What is the first ionization energy of niobium (Nb)? It is 6.76 eV. The first ionization energy of scandium (Sc) is 6.56 eV. What is the first ionization energy of erbium (Er)? It is 6.11 eV. In the gas phase, gadolinium (Gd) has a first ionization energy of 6.15 eV as a free atom.